HSE06 predicts that BaGa₂Si₄ (Cmc2₁, no. 36) has a calculated band gap of 0.0 eV. r2SCAN predicts that ScPtSi (P6̄2m, no. 189) has a calculated band gap of 0.0 eV. HISS predicts that Zn8Se5Te3 (P3m1) has a calculated band gap of 1.8 eV. HSE06 predicts that CsCrP₂O₂Se₅ (P1, no. 1) has a calculated band gap of 1.9 eV. HSE06 gives Rb4Zn7As7 (Cmcm) a calculated band gap of 0.0 eV. r2SCAN predicts that the (101̄1) surface plane of ilmenite-type CaSnO₃ (4.5 Å thin film) has a calculated band gap of 3.0 eV. As measured, bulk CaSnO3 (R-3) has a band gap of 4.4 eV (powder, optical absorption). HSE06 predicts that RbKMg₂Bi₂ (P4mm, no. 99) has a calculated band gap of 1.0 eV. r2SCAN+rVV10 gives Ca(NH3)2Br2 (C2/m) a calculated band gap of 4.9 eV. PBEsol predicts that NaLiTa₂S₄ (P3̄m1, no. 164) (-1.5% (0001) biaxial strain) has a calculated band gap of 0.6 eV. HSE06 predicts that a configurationally random alloy of Ru₀.₀₆₂Ba₀.₉₃₈O (Fm3̄m, no. 225) has a calculated band gap of 1.7 eV. HSE06 predicts that Na₂PbUCl₈ (P2/m, no. 10) has a calculated band gap of 2.8 eV. HSE06 predicts that InAlS₃ (P2₁/m, no. 11) has a calculated band gap of 2.8 eV. DD-RSH-CAM gives Rb₂MgFeH₆ (P3̄m1, no. 164) a calculated band gap of 7.0 eV. r2SCAN predicts that MgY₂Al₇ (P4̄m2, no. 115) has a calculated band gap of 0.0 eV. WC gives LuZrZnCd (I4/mmm, no. 139) a calculated band gap of 0.0 eV. HSE06 predicts that benitoite-type KMgP₃O₉ has a calculated band gap of 7.0 eV. r2SCAN gives Na₃PtO₄ (P2/c, no. 13) a calculated band gap of 0.1 eV. OFR2 gives AgZnGaSe3 (Cm) a calculated band gap of 0.3 eV. r2SCAN predicts that RbSc(SeO₄)₂ (P3̄, no. 147) has a calculated band gap of 4.8 eV. HSE06 gives Mg2TaNb3N6 (C2/m) a calculated band gap of 0.0 eV. GW (G0W0@r2SCAN) predicts that AgC2S2O6F6 (P-1) has a calculated band gap of 2.3 eV. HSE06 predicts that La₇AsN₅ (Cmcm, no. 63) has a calculated band gap of 0.0 eV. r2SCAN predicts that Ba₁₆LaCu₇TaTe₇O₄₈ (Cmmm, no. 65) has a calculated band gap of 0.3 eV. HSE06 predicts that Dy₂SiO₅ (C2/c, no. 15) (remark: 4f levels left out) has a calculated band gap of 5.9 eV. HSE06 predicts that Al₃Pu(BO₃)₄ (C2, no. 5) has a calculated band gap of 3.7 eV. HSE06 predicts that KNaPdTe2 (Cmc21) has a calculated band gap of 1.3 eV. HSE06 predicts that La₂S₃ (P2₁/m, no. 11) has a calculated band gap of 1.7 eV. Experimentally, La2S3 (phase not stated) has a band gap of 2.91 eV. PBEsol gives VCoSi (P6₃mc, no. 186) a calculated band gap of 0.0 eV. DD-r2SCANH with spin-orbit coupling gives Ba₂Bi₂O₅ (P2₁/c, no. 14) a calculated band gap of 3.4 eV. HSE06 predicts that a (100)-oriented slab of ZrIn₃ (thickness t ≈ 11 Å) has a calculated band gap of 0.0 eV. HSE06 predicts that Sr₂CaTi₃O₉ (Pm, no. 6) has a calculated band gap of 3.7 eV. HSE06 gives SrPtZnAl₂ (I4mm, no. 107) a calculated band gap of 0.0 eV.